Within r2SCAN+rVV10, HoMnO3 (P63cm) (remark: 4f moments left out) is found to have a spin magnetic moment of Mn of 3.16 μ_B. Experimentally, it has an ordered moment of 3.5 μB (hexagonal YMnO3 type, for Mn, neutron diffraction).
L21 Cu2MnIn was studied in DFT (r2SCAN), where its spin magnetic moment of Mn equals 3.99 μ_B.
cubic perovskite potassium manganese trifluoride was studied in rVV10, where its spin magnetic moment of Mn equals 4.09 μ_B. As measured, it has an ordered moment of 5.1 μB (perovskite, for Mn, neutron diffraction).
Within BEEF-vdW, CuMnO2 (C2/m) is found to have a spin magnetic moment of Mn of 3.22 μ_B. Measurements on it find an ordered moment of 3.03 μB (for Mn, 4 K, neutron powder diffraction).
cubic MnPd (No. 221) was studied in DFT (LDA), where its spin magnetic moment of Mn equals 3.39 μ_B. In the lab, MnPd (CuAuI type, P4/mmm) shows an ordered moment of 4.4 μB (for Mn, 298 K, neutron diffraction).